DFT (r2SCAN) run on Ce2Te7O17Cl2 in P2/c, #13 finished: atomic volume = 17.7 Å³ per atom [measured: volume = 17.18 Å³/atom (100 K, diffraction)]
DFT (r2SCAN) run on Zr5SiSb3 in P63/mcm, #193 finished: critical temperature for superconductivity with Coulomb parameter μ* = 0.10 = 0.30 K, critical temperature for superconductivity with Coulomb parameter μ* = 0.16 = 0.00 K